crystal  symmetry  case  functional  remark  result  experiment
Zr$_2$MoO$_6$  P$\bar{1}$  absolute temperature 300 K  r²SCAN+U  -  median mean free path (MFP) of heat-conducting phonons 52 nm; v$_{median}$ of heat-carrying phonons 4.2 km s⁻¹; thermal-conductivity-weighted median phonon lifetime 11 ps  -
crystalline Hf3MoN4 on amorphous HfO2  -  -  r²SCAN with HSE06 band edges  a learned potential made the glass; doubtful  p-type Schottky barrier 4.485 eV  -
(NH4)2NaAlF6  Fm-3m  holes  HSE06 + SOC  The holes are so heavy that they may hop rather than move in bands, which the calculation assumes  thermoelectric power at room temperature and a carrier density of 1e+18 cm⁻³ 841 μV/K; thermoelectric power at room temperature and a carrier density of 1e+19 cm⁻³ 642 μV/K; thermoelectric power at room temperature and a carrier density of 1e+20 cm⁻³ 444 μV/K; thermoelectric power at room temperature and a carrier density of 1e+21 cm⁻³ 246 μV/K  -
Sr$_4$GeTe$_5$  I4  -  r²SCAN+rVV10  -  energy above the hull (EAH) 57 meV per atom; E$_{coh}$ 4.02 eV/atom; density 4.96 g/cm3; energy of formation including the spin-orbit interaction -1.581 eV/atom  -
chalcopyrite In$_{0.5}$Ga$_{0.5}$P  I$\bar{4}$2d  V$_{P}$  r²SCAN with HSE06 band edges  -  ε(+/0) − E$_v$ 1.31 eV; E$_c$ − ε(+/0) 0.66 eV; ε(0/-) − E$_v$ 1.34 eV; E$_c$ − ε(0/-) 0.62 eV; ε(-/2-) − E$_v$ 1.75 eV; E$_c$ − ε(-/2-) 0.22 eV  -
NdTeF  P4/nmm  -  r²SCAN+rVV10  4f moments left out  total magnetic moment per atom 0.00 μB per atom  -
USi$_3$ (uranium trisilicide)  Pm$\bar{3}$m  -  PBE  -  unit-cell edge length a 4.023 Å  a = 4.035 Å (X-ray diffraction)
Pb$_2$CdO$_2$Br$_2$  C2/m  -  r²SCAN+rVV10  -  ω$_{max}$ 502 1/cm; frequency of the highest longitudinal optical (LO) mode at the Γ point 502 1/cm; average phonon frequency 170 1/cm; Debye temperature from the mean phonon frequency 326 K; width of the largest phonon bandgap 98 1/cm; zero-point energy 31.6 meV per atom  -
Li$_3$Cm(BO$_3$)$_2$  P2$_1$/c  -  r2SCAN  -  heat of formation -2.75 eV/atom  -
LaPd$_4$Zn  Cmmm  -  HISS  without LO-TO splitting  highest Γ-point phonon frequency 245 1/cm  -
Si$_5$C$_3$  R3m  uniaxial [0001] strain of -1%  MACE-MPA-0 (machine-learned potential)  -  lowest optical phonon frequency at Γ (imaginary shown as negative) 93.42 1/cm  -
Ti$_3$Se$_2$S$_4$  C2/m  -  LDA  -  average volume per atom 18.2 Å^3/atom  -
La2GaNiB2N2  P-4m2  -  PBEsol  -  lowest optical phonon frequency at Γ (imaginary shown as negative) 111.8 1/cm; phonon contribution to the basal-plane electrical resistivity at room temperature 17.71 μΩ·cm; ρ$_c$ (phonon-limited, 300 K) 46.52 μΩ·cm; electron-phonon coupling parameter 0.437; electron mean free path λ (300 K) 6.534 nm  -
La$_3$Ir$_2$In$_4$  P$\bar{6}$  -  r2SCAN  -  G-modulus 31.0 GPa; Young's modulus of elasticity 82.5 GPa; ν 0.33; density 9.31 g/cm3; bulk modulus of elasticity 81.0 GPa; A^U 0.70  -
Li$_2$MgNpSe$_4$  P2/m  -  r2SCAN  -  average QTAIM atomic volume of Li 4.0 Å3; average QTAIM atomic volume of Mg 6.3 Å3; average QTAIM atomic volume of Np 19.8 Å3; average QTAIM atomic volume of Se 35.8 Å3  -
MgBi3  Imm2  -  r²SCAN+rVV10  -  heat of formation 0.02 eV/atom  -
Pr3NbO7  Cmcm  (101) surface, ending in half a plane of O over O and O  r2SCAN  4f levels left out  theoretical E$_g$(surface) 3.13 eV  -
InGa$_2$N$_3$  I$\bar{4}$m2  -  PBEsol  without LO-TO splitting  highest Γ-point phonon frequency 643 1/cm  -
Ca2Ir2Pt  Immm  193Ir Mössbauer spectrum  r2SCAN  -  iridium isomer shift referenced to metallic iridium 2.01 mm/s  -
LuSc$_2$ZnN  P4/mmm  -  PBEsol  -  average volume per atom 17.4 Å^3/atom  -
Li$_2$CdSnBr$_6$  R3  -  r2SCAN  -  lowest optical phonon frequency at Γ (imaginary shown as negative) 50.86 1/cm  -
Mg$_5$ZnS$_2$Se$_2$Te$_2$  P1  -  PBEsol  -  electron band mass 0.19 m_0  -
Co$_3$FeN$_4$  I$\bar{4}$2m  -  r2SCAN  -  plasma energy 3.88 eV; v$_F$,rms 3.42 ×10⁵ m/s; λ × ρ$_0$ 12.2 ×10⁻¹⁶ Ω m²; lowest plasma frequency ω$_p$ 3.54 eV; maximum plasma frequency 4.04 eV; product of resistivity and electron mean free path along the most favourable axis 11.6 ×10⁻¹⁶ Ω m²  -
Pt$_2$Cu  P$\bar{3}$m1  -  r²SCAN+D4  -  density 17.85 g/cm3; E$_{compound}$ − E$_{competing}$ phases 32 meV per atom; density of states at the Fermi level 0.97 per eV per atom  -
LaMnSb$_3$  Pbcm  -  r²SCAN+rVV10  -  heat of formation -0.71 eV/atom  -
KCuZrF$_7$  Cmcm  -  r²SCAN+U  -  total magnetic moment per atom 0.00 μB per atom  -
Ca$_2$Pd$_4$GaAl$_3$  P$\bar{4}$m2  -  r2SCAN  -  elastic tensor component C$_{11}$ 129 GPa; elastic tensor component C$_{12}$ 59.6 GPa; elastic tensor component C$_{13}$ 89.0 GPa; elastic tensor component C$_{33}$ 113 GPa; elastic tensor component C$_{44}$ 27.5 GPa; elastic tensor component C$_{66}$ 11.9 GPa  -
KHg(SCN)$_3$  P2$_1$/m  -  r2SCAN  -  splitting of the top two valence bands 0.00 eV  -
RhPdCuGa  F-43m  -  r2SCAN  -  perceptual lightness L* 79; CIELAB red-green coordinate a* -1; CIELAB b* 2; C* 2  -
Al$_5$P$_3$O$_3$  Pmm2  -  r2SCAN  -  lowest optical phonon frequency at Γ (imaginary shown as negative) 93.49 1/cm  -
LiYSeS  R3m  -  r2SCAN  -  effective mass of electrons in the (001) plane 0.45 m_0; electron effective mass along the c axis 0.57 m_0  -
CaGe2O5  P-1  -  HSE06  -  maximum first-shell Ca–neighbour separation r$_{max}$ 2.999 Å  -